Calculated properties

r2SCAN predicts that VCsN2 (space group Fd-3m, No. 227) (temp. 300 K) has a lattice thermal conductivity of 8.2 W/(m K), an isotopically pure lattice thermal conductivity of 8.2 W/(m K), a lattice thermal conductivity in 100 nm grains of 7.6 W/(m K), a lattice thermal diffusivity of 4.5 mm²/s, an isochoric heat capacity of 1.82 MJ/(m³ K) and a heat capacity weighted anharmonic linewidth percent of frequency of 2.4.

r²SCAN+U predicts that AuNiCuO4 (space group Imma, No. 74) (temp. 600 K) (remark: metallic, and in good metals electrons carry most of the heat; the lattice part leaves out scattering by electrons, so may be too high) has a lattice thermal conductivity (a) of 3.5 W/(m K), a lattice thermal conductivity (b) of 3.8 W/(m K) and a lattice thermal conductivity (c) of 3.7 W/(m K).

r2SCAN gives FeCa3N3 (space group P63/m, No. 176) (temp. 300 K) a lattice thermal conductivity of 6.3 W/(m K), an isotopically pure lattice thermal conductivity of 6.4 W/(m K), a lattice thermal conductivity in 100 nm grains of 4.0 W/(m K), a lattice thermal diffusivity of 2.9 mm²/s, an isochoric heat capacity of 2.17 MJ/(m³ K) and a heat capacity weighted anharmonic linewidth percent of frequency of 2.0.

r2SCAN predicts that L12 Cu3Pd (temp. 600 K) (remark: metallic, and in good metals electrons carry most of the heat; by r2SCAN, their part is 270 W/(m K) at 300 K; the lattice part leaves out scattering by electrons, so may be too high) has a lattice thermal conductivity of 3.2 W/(m K), an isotopically pure lattice thermal conductivity of 3.2 W/(m K), a lattice thermal conductivity in 100 nm grains of 2.8 W/(m K), a lattice thermal diffusivity of 0.96 mm²/s, an isochoric heat capacity of 3.30 MJ/(m³ K) and a heat capacity weighted anharmonic linewidth percent of frequency of 4.6.

r²SCAN+U gives CaV2O5 (space group Pmmn) (at 300 K) a lattice thermal conductivity (a) of 8.2 W/(m K), a lattice thermal conductivity (b) of 6.6 W/(m K) and a lattice thermal conductivity (c) of 4.4 W/(m K).

r2SCAN predicts that CrB4 (space group Pnnm) (at 600 K) (remark: metallic, and in good metals electrons carry most of the heat; by r2SCAN, their part is 47 W/(m K) at 300 K; the lattice part leaves out scattering by electrons, so may be too high) has a lattice thermal conductivity of 29 W/(m K), an isotopically pure lattice thermal conductivity of 31 W/(m K), a lattice thermal conductivity in 100 nm grains of 20 W/(m K), a lattice thermal diffusivity of 6.1 mm²/s, an isochoric heat capacity of 4.79 MJ/(m³ K) and a heat capacity weighted anharmonic linewidth percent of frequency of 0.76.

r²SCAN+rVV10 gives TaNiS5 (space group Cmcm) (at 600 K) (remark: metallic, and in good metals electrons carry most of the heat; the lattice part leaves out scattering by electrons, so may be too high) a lattice thermal conductivity of 5.9 W/(m K), an isotopically pure lattice thermal conductivity of 5.9 W/(m K), a lattice thermal conductivity in 100 nm grains of 4.3 W/(m K), a lattice thermal diffusivity of 2.7 mm²/s, an isochoric heat capacity of 2.17 MJ/(m³ K) and a heat capacity weighted anharmonic linewidth percent of frequency of 2.2.

r2SCAN predicts that Rh5Ti3 (space group Pbam, No. 55) (temp. 600 K) (remark: metallic, and in good metals electrons carry most of the heat; the lattice part leaves out scattering by electrons, so may be too high) has a lattice thermal conductivity of 2.3 W/(m K), an isotopically pure lattice thermal conductivity of 2.3 W/(m K), a lattice thermal conductivity in 100 nm grains of 2.0 W/(m K), a lattice thermal diffusivity of 0.80 mm²/s, an isochoric heat capacity of 2.84 MJ/(m³ K) and a heat capacity weighted anharmonic linewidth percent of frequency of 2.5.

r²SCAN+rVV10 predicts that SnHfS4 (space group P2/m, No. 10) (temp. 300 K) has a lattice thermal conductivity of 5.0 W/(m K), an isotopically pure lattice thermal conductivity of 5.1 W/(m K), a lattice thermal conductivity in 100 nm grains of 3.1 W/(m K), a lattice thermal diffusivity of 3.1 mm²/s, an isochoric heat capacity of 1.64 MJ/(m³ K) and a heat capacity weighted anharmonic linewidth percent of frequency of 3.4.

r2SCAN gives TaAlSr4O8 (space group Cmmm, No. 65) (temp. 300 K) a lattice thermal conductivity (a) of 6.6 W/(m K), a lattice thermal conductivity (b) of 5.4 W/(m K) and a lattice thermal conductivity (c) of 6.5 W/(m K).

r²SCAN+rVV10 gives HgNH2Cl (space group Pmma, No. 51) (temp. 300 K) a lattice thermal conductivity of 2.0 W/(m K), an isotopically pure lattice thermal conductivity of 2.1 W/(m K), a lattice thermal conductivity in 100 nm grains of 1.8 W/(m K), a lattice thermal diffusivity of 1.2 mm²/s and an isochoric heat capacity of 1.63 MJ/(m³ K).

r²SCAN+rVV10 predicts that SiAsSe (space group Pnna, No. 52) (temp. 600 K) has a lattice thermal conductivity (a) of 3.9 W/(m K), a lattice thermal conductivity (b) of 4.1 W/(m K) and a lattice thermal conductivity (c) of 0.56 W/(m K).

r²SCAN+U gives BiCoSeO6 (space group P-31c) (at 600 K) a lattice thermal conductivity (a) of 4.4 W/(m K), a lattice thermal conductivity (b) of 4.4 W/(m K) and a lattice thermal conductivity (c) of 3.0 W/(m K).

r2SCAN gives 10H-ZnS (temp. 600 K) a lattice thermal conductivity of 12 W/(m K), an isotopically pure lattice thermal conductivity of 12 W/(m K), a lattice thermal conductivity in 100 nm grains of 5.6 W/(m K), a lattice thermal diffusivity of 5.6 mm²/s, an isochoric heat capacity of 2.06 MJ/(m³ K) and a heat capacity weighted anharmonic linewidth percent of frequency of 4.0.

r²SCAN+U predicts that V3NiO8 (space group P1, No. 1) (temp. 600 K) has a lattice thermal conductivity of 2.8 W/(m K), an isotopically pure lattice thermal conductivity of 2.8 W/(m K), a lattice thermal conductivity in 100 nm grains of 2.4 W/(m K), a lattice thermal diffusivity of 0.85 mm²/s, an isochoric heat capacity of 3.31 MJ/(m³ K) and a heat capacity weighted anharmonic linewidth percent of frequency of 7.2.

r²SCAN+rVV10 gives GaAgSiSe4 (space group I-4, No. 82) (temp. 600 K) a lattice thermal conductivity (a) of 1.1 W/(m K), a lattice thermal conductivity (b) of 1.1 W/(m K) and a lattice thermal conductivity (c) of 1.1 W/(m K).

r2SCAN gives monticellite (CaMgSiO4) (space group Pnma) (at 300 K) a lattice thermal conductivity (a) of 5.1 W/(m K), a lattice thermal conductivity (b) of 7.7 W/(m K) and a lattice thermal conductivity (c) of 7.7 W/(m K). Measurements on it find a thermal conductivity of 3.31 W/(m K) (polycrystal, 98.3% dense, 308 K, steady state on a machined disk).

r2SCAN gives YSbF8 (space group P21/m, No. 11) (temp. 300 K) a lattice thermal conductivity of 1.4 W/(m K), an isotopically pure lattice thermal conductivity of 1.4 W/(m K), a lattice thermal conductivity in 100 nm grains of 1.3 W/(m K), a lattice thermal diffusivity of 0.58 mm²/s, an isochoric heat capacity of 2.51 MJ/(m³ K) and a heat capacity weighted anharmonic linewidth percent of frequency of 3.8.

r2SCAN gives GaCuTeS (space group Cc, No. 9) (temp. 300 K) a lattice thermal conductivity (a) of 8.0 W/(m K), a lattice thermal conductivity (b) of 7.1 W/(m K) and a lattice thermal conductivity (c) of 8.6 W/(m K).

r2SCAN gives YLaS3 (space group Pnma, No. 62) (temp. 600 K) a lattice thermal conductivity (a) of 1.1 W/(m K), a lattice thermal conductivity (b) of 2.0 W/(m K) and a lattice thermal conductivity (c) of 0.94 W/(m K).

r²SCAN+rVV10 predicts that InGeTe3 (space group P-31m) (at 300 K) has a lattice thermal conductivity of 1.7 W/(m K), an isotopically pure lattice thermal conductivity of 1.8 W/(m K), a lattice thermal conductivity in 100 nm grains of 1.2 W/(m K), a lattice thermal diffusivity of 1.4 mm²/s, an isochoric heat capacity of 1.26 MJ/(m³ K) and a heat capacity weighted anharmonic linewidth percent of frequency of 2.7. Experimentally, InGeTe3 (R-3) has a thermal conductivity of 0.75 W/(m K) (polycrystal, 95% dense, 295 K, laser flash).

r2SCAN gives BaHfS3 (space group Pnma) (at 300 K) a lattice thermal conductivity (a) of 1.9 W/(m K), a lattice thermal conductivity (b) of 1.9 W/(m K) and a lattice thermal conductivity (c) of 1.7 W/(m K).

r²SCAN+U gives LuNiO3 (space group P21/c) (at 300 K) a lattice thermal conductivity of 6.2 W/(m K), an isotopically pure lattice thermal conductivity of 6.2 W/(m K), a lattice thermal conductivity in 100 nm grains of 4.1 W/(m K), a lattice thermal diffusivity of 2.0 mm²/s, an isochoric heat capacity of 3.14 MJ/(m³ K) and a heat capacity weighted anharmonic linewidth percent of frequency of 1.8.

r²SCAN+rVV10 predicts that BiCa3Te (space group Cmce, No. 64) (temp. 300 K) has a lattice thermal conductivity of 1.2 W/(m K), an isotopically pure lattice thermal conductivity of 1.2 W/(m K), a lattice thermal conductivity in 100 nm grains of 0.86 W/(m K), a lattice thermal diffusivity of 0.95 mm²/s, an isochoric heat capacity of 1.23 MJ/(m³ K) and a heat capacity weighted anharmonic linewidth percent of frequency of 2.6.

r2SCAN predicts that kyanite (Al2SiO5) (space group P-1) (at 300 K) has a lattice thermal conductivity (a) of 24 W/(m K), a lattice thermal conductivity (b) of 22 W/(m K) and a lattice thermal conductivity (c) of 24 W/(m K). Measurements on it find a thermal conductivity of 14.1 W/(m K) (kyanite, 298 K, mean over directions, natural) and a thermal conductivity of 14.2 W/(m K) (kyanite, polycrystal, 298 K).

r²SCAN+rVV10 gives Sr3Te2Se (space group P-3m1, No. 164) (temp. 600 K) a lattice thermal conductivity (a) of 2.9 W/(m K), a lattice thermal conductivity (b) of 2.9 W/(m K) and a lattice thermal conductivity (c) of 3.3 W/(m K).

r2SCAN gives MgSn2O3 (space group Pnma) (at 300 K) a lattice thermal conductivity of 4.0 W/(m K), an isotopically pure lattice thermal conductivity of 4.1 W/(m K), a lattice thermal conductivity in 100 nm grains of 2.8 W/(m K), a lattice thermal diffusivity of 1.8 mm²/s, an isochoric heat capacity of 2.18 MJ/(m³ K) and a heat capacity weighted anharmonic linewidth percent of frequency of 3.0.

r2SCAN predicts that Au4Ti (space group I4/m, No. 87) (temp. 600 K) (remark: metallic, and in good metals electrons carry most of the heat; the lattice part leaves out scattering by electrons, so may be too high) has a lattice thermal conductivity (a) of 1.2 W/(m K), a lattice thermal conductivity (b) of 1.2 W/(m K) and a lattice thermal conductivity (c) of 1.3 W/(m K).

r2SCAN predicts that RhMnTiSi (space group F-43m, No. 216) (temp. 300 K) has a lattice thermal conductivity of 26 W/(m K), an isotopically pure lattice thermal conductivity of 27 W/(m K), a lattice thermal conductivity in 100 nm grains of 17 W/(m K), a lattice thermal diffusivity of 8.9 mm²/s, an isochoric heat capacity of 2.89 MJ/(m³ K) and a heat capacity weighted anharmonic linewidth percent of frequency of 0.30.

r2SCAN gives M-type TaYO4 (temp. 300 K) a lattice thermal conductivity of 5.6 W/(m K), an isotopically pure lattice thermal conductivity of 5.6 W/(m K), a lattice thermal conductivity in 100 nm grains of 4.1 W/(m K), a lattice thermal diffusivity of 2.2 mm²/s, an isochoric heat capacity of 2.56 MJ/(m³ K) and a heat capacity weighted anharmonic linewidth percent of frequency of 2.2.

r²SCAN+U gives Cr3FeZn2O8 (space group R-3m, No. 166) (temp. 600 K) a lattice thermal conductivity of 14 W/(m K), an isotopically pure lattice thermal conductivity of 15 W/(m K), a lattice thermal conductivity in 100 nm grains of 7.7 W/(m K), a lattice thermal diffusivity of 4.0 mm²/s, an isochoric heat capacity of 3.66 MJ/(m³ K) and a heat capacity weighted anharmonic linewidth percent of frequency of 1.8.

r2SCAN predicts that IrPTe (space group Pbca, No. 61) (temp. 600 K) has a lattice thermal conductivity (a) of 13 W/(m K), a lattice thermal conductivity (b) of 14 W/(m K) and a lattice thermal conductivity (c) of 8.2 W/(m K).